The first ionization potential is 566 kJ/mol for Tb, 573 kJ/mol for Dy, 581 kJ/mol for Ho, 589 kJ/mol for Er, 597 kJ/mol for Tm, 603 kJ/mol for Yb, 524 kJ/mol for Lu, 659 kJ/mol for Hf, 728 kJ/mol for Ta and 759 kJ/mol for W.